Computed values

## B4 ZnO, +2.4% biaxial (10-10) strain at constant perpendicular cell length
rigid-ion Morse (force field) results
minimum optical phonon frequency ω_min at the Γ point (imaginary modes negative): 109.8 1/cm

## Ca6AgIn5 [P2/m]
DFT (r2SCAN) results
elastic stiffness C46: 0.1 GPa

## FePtAu2 [P4mm]
DFT (r2SCAN) results
log-log slope of magnetic moment versus volume: 0.34
bulk modulus under hydrostatic loading: 171 GPa

## MgBeS2 [Cm], electrons
HSE06 + SOC results
S (600 K, doping 1e+18 cm⁻³): -586 μV K⁻¹
S (600 K, doping 1e+19 cm⁻³): -389 μV K⁻¹
S (600 K, doping 1e+20 cm⁻³): -199 μV K⁻¹
S (600 K, doping 1e+21 cm⁻³): -58 μV K⁻¹

## antifluorite Na2O, (111) face
DFT (r2SCAN) results
surface IP: 3.16 eV

## CaNiP2O7 [P-1]
r²SCAN+U results
occupation n_3d per Ni atom: 8.2
barycentre of the filled part of the Ni 3d band referenced to the valence band edge Ev: -2.30 eV
occupation n_3p per P atom: 1.1
barycentre of the filled part of the P 3p band referenced to the valence band edge Ev: -5.43 eV
occupation n_2p per O atom: 5.1
barycentre of the filled part of the O 2p band referenced to the valence band edge Ev: -3.05 eV

## I4/mcm BaTe2(100) on Fm-3m SrO(100)
r²SCAN+rVV10 with HSE06 band edges results
band offset VBM(film) − VBM(substrate): 1.96 eV
band offset CBM(film) − CBM(substrate): -1.73 eV

## PdPtGa4 [P4/mmm]
DFT (r2SCAN) results
occupation n_4d per Pd atom: 9.2
band center ε_4d − EF of occupied Pd states: -3.96 eV
occupation n_5d per Pt atom: 8.9
band center ε_5d − EF of occupied Pt states: -4.05 eV
occupation n_4s per Ga atom: 1.1
band center ε_4s − EF of occupied Ga states: -6.71 eV

## Cs2SnP2Se6 [P21/c]
revPBE+D3 results
atomic volume: 32.5 A^3/atom
measured: volume 32.97 Å³/atom (293 K, diffraction)

## Zn4B6O13 [I-43m]
r²SCAN+rVV10 results
magnetic moment per atom: 0.00 μB/atom

## Ca2Pt5AuAl4 [Cmmm], -0.75% strain applied along the [001] axis
WC results
atomic volume: 17.9 A^3/atom

## Zr5Al2Sn [Fmmm], neutral Sn-on-Zr antisite (14-fold site), 32-atom cell
DFT (PBEsol) results
N(E) within ~0.4 eV of EF: 1.018 states/eV per atom

## Li2RuVO6 [Pc]
DFT (r2SCAN) results
shear modulus: 84 GPa
E-modulus: 207 GPa

## Dy3CoGaSe7 [P6_3]
r²SCAN shifted to the HSE06 gap results
remark: 4f levels left out
calculated absorption onset relative to the band gap: 0.00 eV
lowest photon energy with direct absorption coefficient α_dir ≥ 10 μm⁻¹: 3.26 eV
direct optical absorption coefficient α at λ = 589 nm: 0.00 per μm
ideal solar cell efficiency η (thickness L = 0.5 μm, direct absorption): 16.0 %

## Ba4Ag5Au2 [P2/m]
DFT (r2SCAN) results
density of states at the Fermi level: 0.24 per eV per atom

## Pd9CuAu2 [P4/mmm]
DFT (r2SCAN) results
remark: metallic, and in good metals electrons carry most of the heat
Pugh ratio (K/G): 3.59
longitudinal acoustic velocity: 4.30 km s⁻¹
vt: 1.94 km s⁻¹
average elastic wave velocity vm: 2.19 km s⁻¹
ΘD: 264 K
minimum lattice thermal conductivity κ_min: 0.75 W m⁻¹ K⁻¹